DFT results

PET-OMat-S (machine-learned potential) predicts that InSn (P4/mmm) (1 + 1 superlattice) has an incompressibility of 42 GPa. r2SCAN+rVV10 shifted to the HSE06 gap predicts that SnKP (P6<sub>3</sub>mc) has a static refractive index n(0) of 2.86, a high-frequency dielectric constant of 8.17, an index of refraction at 589 nm of 3.42, a birefringence Δn at long wavelengths of 0.356, a 589 nm birefringence of 0.476 and an optical absorption edge at 1 μm⁻¹ (direct transitions only) of 1.87 eV. PBEsol+D3 gives Ga2S3 (I41md) (-2% uniaxial strain along [001]) (remark: doubtful) an average electron effective mass of 0.55 m_0. r2SCAN+U gives V<sub>2</sub>CrFeO<sub>8</sub> (C2/m) an n-type DOS effective mass of 18 m_0, a N<sub>C</sub> (300 K) of 2e+21 cm⁻³, an energy offset of the next same-spin conduction band of 0.02 eV, a hole effective mass of 10 m_0, a valence band DOS mass of 9.0 m_0 and an effective valence band density of states (300 K) of 6.8e+20 cm⁻³. PBEsol gives Sn<sub>6</sub>Au<sub>3</sub>Pd (P3m1) a ΔE<sub>f</sub> of -0.26 eV/atom. r2SCAN gives Pd8Pt2Te (C2/m) a density of states at the Fermi level with spin-orbit coupling of 0.99 per eV per atom. TM predicts that NbZrAs<sub>2</sub> (P6<sub>3</sub>mc) has an average DOS within approximately ±0.2 eV of the Fermi level of 0.536 states/eV per atom. HSE06 + spin-orbit coupling predicts that n-type carriers in Cd<sub>2</sub>HgTe<sub>3</sub> (Cmc2<sub>1</sub>) has a thermoelectric power at 600 K and a carrier density of 1e+18 cm⁻³ of -252 μV/K and a thermoelectric power at 600 K and a carrier density of 1e+19 cm⁻³ of -100 μV/K. HSE06 + spin-orbit coupling gives n-type carriers in CoMoB (Pnma) a thermoelectric power at 300 K and a carrier density of 1e+18 cm⁻³ of 1 μV/K, a thermoelectric power at 300 K and a carrier density of 1e+19 cm⁻³ of 1 μV/K, a thermoelectric power at 300 K and a carrier density of 1e+20 cm⁻³ of 0 μV/K and a thermoelectric power at 300 K and a carrier density of 1e+21 cm⁻³ of -9 μV/K. r2SCAN gives In<sub>7</sub>Mg<sub>12</sub>La<sub>2</sub> (P-3) a rigidity modulus of 14.4 GPa, a tensile modulus of 39.1 GPa, a Poisson ratio (ν) of 0.36, a mass density of 4.31 g/cm³, a bulk modulus of 45.4 GPa and an A<sub>U</sub> of 2.7. r2SCAN+rVV10 shifted to the HSE06 gap gives C<sub>10</sub>H<sub>10</sub>Cl<sub>2</sub>N<sub>2</sub>O<sub>2</sub> (P2<sub>1</sub>) a principal refractive index at 589 nm (42° from a) of 1.72, an index of refraction for b-polarized light (589 nm) of 1.88 and a refractive index at 589 nm at 43° to the c axis of 2.23. r2SCAN+rVV10 predicts that MgGa2TeSe3 (P1) (at 300 K) has a frequency at which the normalised accumulated lattice thermal conductivity for 100 nm crystallites reaches 50% of 45 cm⁻¹ and a frequency at which the normalised accumulated lattice thermal conductivity for 100 nm crystallites reaches 90% of 93 cm⁻¹. r2SCAN+rVV10 predicts that C<sub>10</sub>H<sub>12</sub>N<sub>2</sub>O<sub>5</sub> (P2<sub>1</sub>) has an electron effective mass along b of 2.7 m_0. Measurements on B12 H10 O24 Zn1 (P21/c) find a volume of 8.94 Å³/atom (296 K, diffraction). HSE06+D3 predicts that B12 H10 O24 Zn1 (P21/c) has a volume of 8.8 Å³/atom. r2SCAN gives AgZnIn (P4/nmm) a ΔE<sub>f</sub> of 0.00 eV/atom. r2SCAN with HSE06 band edges gives substitutional oxygen on the arsenic site in Al<sub>3</sub>GaAs<sub>4</sub> (P-43m) a 0–0 transition energy for hole capture starting from charge state 0 of 1.26 eV, a relaxation energy for hole capture in charge state 0 of 0.51 eV, a mean phonon energy ħω for hole capture at q = 0 of 26 meV, a S (Huang–Rhys, lower bound) for h⁺ capture at q = 0 of 19.5, a classical energy barrier for hole capture by multiphonon emission at charge 0 of 0.28 eV and a peak emission energy E<sub>em</sub> for hole capture at charge 0 (if radiative) of 0.75 eV.